Simulation summary

Q: What does r²SCAN+rVV10 give for Ca2ThNpAs4 (P2/m)?
A: The magnetization M is 0.0 μB/atom.

Q: What does r²SCAN+U give for Ba3NiSb2O9 (P6_3mc)?
A: The magnetization M is 0.0 μB/atom.

Task: estimate the r²SCAN+rVV10 result for CsEuS2 (R-3m).
Answer: magnetization M 1.5 μB/atom

Task: estimate the r²SCAN+U result for Zn2GaMoO5 (P6_3/mmc).
Answer: magnetization M 0.0 μB/atom

Q: What does r2SCAN meta-GGA give for the (100) surface of Pt2Ni8Ga (C2/m) (12.3 Å film)?
A: The magnetization M is 0.5 μB/atom.

Task: estimate the r²SCAN+SOC result for NbNi2Ga (Fm-3m) (on the lattice of VNi2Ga).
Answer: magnetization M 0.0 μB/atom

Q: What does r2SCAN meta-GGA give for VCrAlC (P6_3mc)?
A: The magnetization M is 0.0 μB/atom.

Task: estimate the r2SCAN meta-GGA result for Ta3O4N (P-3c1).
Answer: magnetization M 0.0 μB/atom

Task: estimate the r²SCAN+rVV10 result for HfZrAsTe (R3m).
Answer: magnetization M 0.0 μB/atom

Q: What does r2SCAN meta-GGA give for LaPuN2 (R-3m)?
A: The magnetization M is 0.0 μB/atom.

Task: estimate the r2SCAN meta-GGA result for TaV4Ru5 (P4/mmm).
Answer: magnetization M 0.2 μB/atom

Task: estimate the r²SCAN+U result for BiMnO3 (C2/c).
Answer: magnetization M 0.8 μB/atom
Experimentally, BiMnO3 (C2/c) has a saturation moment per atom of 0.72 μB (monoclinic perovskite).

Task: estimate the r²SCAN+rVV10 result for MnUSe4 (P2/m).
Answer: magnetization M 0.8 μB/atom

Task: estimate the TASK result for M-type GdTaO4 (C2/c).
Answer: magnetization M 1.2 μB/atom
Measurements on it find a saturation moment per atom of 1.147 μB (powder, saturating magnetisation at 2 K and 9 T).

Q: What does r2SCAN meta-GGA give for YNiO3 (Pnma)?
A: The magnetization M is 0.2 μB/atom.

Task: estimate the r2SCAN meta-GGA result for HfTi3N (Pmn2_1).
Answer: magnetization M 0.0 μB/atom

Task: estimate the r2SCAN meta-GGA result for BaReF8 (P4/nmm).
Answer: magnetization M 0.0 μB/atom

Task: estimate the PBE0 result for Sc2Al (P63/mmc).
Answer: magnetization M 0.1 μB/atom

Task: estimate the r2SCAN meta-GGA result for MgB12H9 (P-3m1).
Answer: magnetization M 0.0 μB/atom

Task: estimate the r²SCAN+rVV10 result for the (110) face of BaCuMnSe3 (Cmcm) (3.8 Å film).
Answer: magnetization M 0.7 μB/atom

Q: What does AM05 give for U2N2Te (P-3m1)?
A: The magnetization M is 0.8 μB/atom.

Task: estimate the r2SCAN meta-GGA result for LuCu2O4 (I4_1/a) (-2% uniaxial strain along [001]).
Answer: magnetization M 0.1 μB/atom

Q: What does r²SCAN+D3 give for orthorhombic SmCrO3 (remark: in its own antiferromagnetic order; 4f moments left out)?
A: The magnetization M is 0.0 μB/atom.

Q: What does rVV10 give for Fe7Ni2 (P-3m1) (+3.6% biaxial strain in the (0001) plane)?
A: The magnetization M is 2.2 μB/atom.